We ran r²SCAN + SOC on trigonal Th2N2S in P-3m1 and found that its intrinsic a-axis conductivity per unit relaxation time (σ_a/τ) at T = 900 K is 0.00035 ×10¹⁸ per Ω m s and its conductivity-to-relaxation-time ratio (undoped, c direction, 900 K) is 0.00012 ×10¹⁸ per Ω m s. When a neutral Fe vacancy in Fe5Pt4 in I4/mmm is calculated with r2SCAN, the total magnetic moment change ΔM upon vacancy formation is -2.46 μB. We ran r²SCAN+rVV10 on hexagonal C4H12Cl4FeP in P63mc and found that its in-plane (ab) hole effective mass is 5.4 m_0 and its c-axis hole mass m_h,c is 5.4 m_0. We ran PBEsol on hexagonal Fe2Mo in P63/mmc (biaxial ε_∥ = -0.75%, (11-20) plane) and found that its computed E_gap is 0.0 eV. When RbCr2F7 in P2/m is calculated with HSE06, the computed E_gap is 5.2 eV. We ran r²SCAN+rVV10 on rhombohedral GdMg7Hg24PTe31 in R3m and found that its V/N is 34 Å³/atom. We ran HSE06 on tetragonal Ni2CuAl in I4/mmm (biaxial ε_∥ = -0.5%, (001) plane) and found that its DOS near E_F (about ±0.2 eV) is 0.212 states/eV per atom, its mean Fermi velocity ⟨v_F⟩ is 10.23 10⁵ m/s, its ΔE vs. the undeformed cell is 0.218 meV per atom and its average of the two in-plane principal stresses (tension taken as positive) is -0.706 GPa. We ran r2SCAN on orthorhombic Ba2AuGe in Cmcm and found that its absorption cross section per particle volume (C_abs/V) for a small sphere immersed in water, 400 to 700 nm is 24 μm²/μm³ and its absorption cross section per particle volume (C_abs/V) for a small sphere immersed in water, 700 to 1350 nm is 11 μm²/μm³. We ran r2SCAN on tetragonal AgPtF4 in I4/mcm and found that its EFG V_zz (Ag) is -2.06 ×10²¹ V/m², its Ag quadrupolar asymmetry parameter η_Q is 0.00, its EFG V_zz (F) is 16.9 ×10²¹ V/m² and its F quadrupolar asymmetry parameter η_Q is 0.13. When monoclinic LiSr2CeTe4 in P2/m is calculated with r²SCAN+rVV10, the total magnetic moment per atom is 0.0 μB per atom. When monoclinic TiInAl2N4 in Pm is calculated with PET-OMat-S (machine-learned potential), the enthalpy of mixing ΔH_mix from the P3m1 end members TiAlN2 and InAlN2 is 43.52 meV per atom. In experiments on Ga2S3 (Cc), the highest zone-centre phonon is 407 cm⁻¹ (powder, Raman scattering). We ran revPBE on monoclinic Ga2S3 in Cc (remark: without LO-TO splitting) and found that its maximum zone-center phonon frequency (no LO-TO splitting) is 379 cm⁻¹.